compound & space group & system & theory & result & measured \\
\hline
mullite-type Bi$_2$Ga$_4$O$_9$ & - & - & DFT-r2SCAN & atomic volume 13.1 Å³/atom & volume = 11.97 Å³/atom (293 K, diffraction) \\
InS$_6$ScY$_2$ & R3, rhombohedral & vacant scandium site (Va$_{Sc}$) & DFT-HSE06 & trap level E$_t$ − E$_v$ (1-/3-) 1.45 eV; trap depth E$_c$ − E$_t$ (1-/3-) 1.19 eV & - \\
AgCd2AlS4 & I-42m & on the lattice of AgHg2AlS4 & DD-r²SCANH & theoretical bandgap 2.97 eV & - \\
LuRbS$_2$ & P6$_3$/mmc, hexagonal & keeping the RbScS$_2$ lattice & SOGGA & lowest optical phonon frequency at Γ (imaginary shown as negative) 43.85 cm^-1 & - \\
Cl$_3$CsIn & I4/m, tetragonal & - & r²SCAN0 & theoretical bandgap 3.81 eV & optical gap = 2.9 eV (charge-ordered distorted double perovskite, 300 K, optical absorbance in diamond anvil cell) \\
BaIrMgO$_6$ & P312, trigonal & - & DFT-r2SCAN & density of states effective mass for electrons 9.0 m₀; effective density of states in the conduction band at 300 K 6.8e+20 per cm³; energy offset of the next same-spin conduction band 0.07 eV; effective mass (holes) 3.6 m₀; hole density-of-states effective mass 3.2 m₀; effective density of states for holes at T = 300 K 1.4e+20 per cm³ & - \\
Br$_8$CrRb$_3$Tl$_3$ & C2/m, monoclinic & - & r²SCAN+U+rVV10 & effective density of states for holes at T = 300 K 3.1e+20 per cm³; spacing between the uppermost valence band and the next one of like spin 0.71 eV; splitting between the highest spin-up and highest spin-down valence states 1.01 eV & - \\
Si$_2$SrZn & Pnma, orthorhombic & - & DFT-r2SCAN & 3d orbital population per Zn atom (occupied states) 10; zinc 3d band centre (filled states only, Fermi level at zero) -8.07 eV; 3p orbital population per Si atom (occupied states) 3.5; silicon 3p band centre (filled states only, Fermi level at zero) -3.55 eV & - \\
Al$_{0.633}$Mn$_{0.367}$As & F$\bar{4}$3m, cubic & random mixed crystal & DFT-r2SCAN & ΔE$_{mix}$ 38.1 meV/atom; alloy interaction parameter 0.329 eV per shared site; net spin magnetic moment per atom 0.73 Bohr magnetons per atom; crystal density 4.03 g/cm³; volume expansion relative to Vegard's rule 0.1 % & - \\
AuGeP$_2$(110) slab & I$\bar{4}$2d, tetragonal & thickness t = 3.9 Å & optB88-vdW & density of states within about 0.2 eV of the Fermi energy 0.722 states/eV per atom & - \\
F$_6$RaRe & R$\bar{3}$m, rhombohedral & - & DFT-r2SCAN & in-plane (ab) hole effective mass 36 m₀; m$_h$* along c 34 m₀ & - \\
BaPtSe & P6$_3$/mmc, hexagonal & - & DFT-PBEsol & formation energy -1.15 eV atom⁻¹ & - \\